Calculated properties

[SOGGA] TaMoNiAl (F-43m): lowest zone-center optical phonon frequency (negative if imaginary) = 167.6 cm⁻¹
[PBEsol] K₄STe (R-3m): computed energy band gap = 2.00 eV
[r2SCAN+U] Mg₂NiF₆ (P4₂/mnm): vibrational contribution to the free energy at 50 K = 58 meV atom⁻¹, vibrational contribution to the free energy at 100 K = 57 meV atom⁻¹, vibrational contribution to the free energy at 200 K = 49 meV atom⁻¹, vibrational contribution to the free energy at 298 K = 33 meV atom⁻¹, vibrational contribution to the free energy at 600 K = -56 meV atom⁻¹, vibrational contribution to the free energy at 1000 K = -229 meV atom⁻¹
[r2SCAN] HfTiSn (P-62m): bulk elastic modulus = 123 GPa
[PBEsol] TiNb₂ (P6₃/mmc): D(E) averaged from about 0.4 eV below to about 0.4 eV above EF = 1.410 states/eV per atom
[r2SCAN] LaAu₂Ge (P6₃/mmc): Ge quadrupolar coupling constant CQ (absolute value) = 37.7 MHz, highest nuclear quadrupole resonance frequency of germanium = 6.29 MHz
[r2SCAN] Pd₃S (Cmcm), dilute In solute (remark: it replaces Pd; with a chemical potential of -0.06 eV for the replaced atom): enthalpy of solution from the pure element = -0.37 eV
[r2SCAN+rVV10] KMnAs (P4/nmm), 300 K: median group velocity of heat-carrying phonons along the direction of highest thermal conductivity = 1.7 km/s, median lifetime of phonons carrying heat along the best-conducting direction = 9.9 ps
[HSE06] Ba4LaTa3O12 (Im-3m): computed energy gap including spin-orbit interaction = 0.00 eV
[r2SCAN] La₂Rh₄GaGe₃ (P-4m2): free-carrier plasma frequency = 3.7 eV, root-mean-square Fermi velocity = 0.40 ×10⁶ m/s, logarithmic average phonon frequency ω_log = 9.2 meV, coupling-weighted RMS phonon energy = 12 meV, Eliashberg function moment 2∫ω α²F(ω) dω = 130 meV², median phonon energy weighted by α²F(ω)/ω = 8.5 meV
[r2SCAN] LaCuSnS₃ (Pnma): conduction-band effective mass = 0.49 m0
[r2SCAN+rVV10] Cs₂NaPbBr₅ (Cmc2₁): DOS-weighted average of E − E_VBM over occupied Br 4p states = -0.99 eV
[r2SCAN] LaAgOSe (P4/nmm): u_rms of Ag along c at 298 K = 0.144 angstrom, rms displacement of Ag perpendicular to c at 298 K = 0.141 angstrom, u_rms of La along c at 298 K = 0.085 angstrom, rms displacement of La perpendicular to c at 298 K = 0.075 angstrom, u_rms of O along c at 298 K = 0.098 angstrom, rms displacement of O perpendicular to c at 298 K = 0.081 angstrom
[PET-OMat-S+D3(BJ) (machine-learned potential)] C₁₄H₁₂Cl₆Si₂ (P-1), at a pressure of 1.5 GPa: V/N = 12.0 Å³ per atom [measured: C14H12Cl6Si2 (P-1) at ambient pressure: volume = 13.78 Å³/atom (293 K, diffraction)]
[r2SCAN] LaAgTiO4 (P4/nmm), (001) surface, ending in Ag over O: filled surface-state position with respect to the VB maximum = 0.13 eV, mean in-plane tensile surface stress = 1.6 N/m
[r2SCAN+U] SnVO₄ (I4₁md): tin phonon band centre = 211 cm⁻¹, vanadium phonon band centre = 285 cm⁻¹, oxygen phonon band centre = 457 cm⁻¹
[r2SCAN] chalcopyrite MgSiAs₂ (I-42d), 300 K: lattice thermal conductivity κL in the a direction = 21 W/mK, lattice thermal conductivity κl in the b direction = 21 W/mK, lattice thermal conductivity along [001] = 21 W/mK
[r2SCAN] Sc3GaAl2 (P4/mmm): Al quadrupolar coupling constant CQ (absolute value) = 0.255 MHz, highest nuclear quadrupole resonance frequency of aluminum = 0.077 MHz
[r2SCAN+U] Na₂Co₂F₇ (C2/m): E_above_hull = 9 meV atom⁻¹, D_calc = 3.59 g/cm^3
[HSE06] PdGaF6 (P-1): size of the largest magnetic moment inside any palladium atomic sphere = 0.65 μ_B
[r2SCAN] Mg₂Cu (011) (Fddd), Mg termination above Cu: vacuum work function = 3.74 eV
[r2SCAN] Cd₂InTaO₆ (R3): conduction-band effective mass = 0.31 m0
[r2SCAN] NaTlSO₄ (P31c) (remark: has imaginary modes; without LO-TO splitting): ω_max(Γ) = 1135 cm⁻¹
[r2SCAN] Zn₂Al₇ (P-31m): imaginary part of the interband dielectric function at 3 eV = 7.8, imaginary part of the interband dielectric function at 5 eV = 1.4